What is the first electron affinity of gold (Au)? It is 2.31 eV.

Mercury (Hg) has no positive first electron affinity: its atomic anion is unbound.

Thallium (Tl) has a first electron affinity of 0.32 eV.

In the gas phase, lead (Pb) has a first electron affinity of 0.36 eV as a free atom.

For bismuth (Bi), the first electron affinity is 0.94 eV.

What is the first electron affinity of astatine (At)? It is 2.42 eV.

What is the first electron affinity of radon (Rn)? It is zero or negative, since the atom doesn't bind an extra electron.

For thorium (Th), the first electron affinity is 0.61 eV.

The first electron affinity of uranium (U) is 0.31 eV.